The element hydrogen (H) has an electron affinity of 0.75 eV.

What is the electron affinity of mercury (Hg)? It is zero or negative, since the atom doesn't bind an extra electron.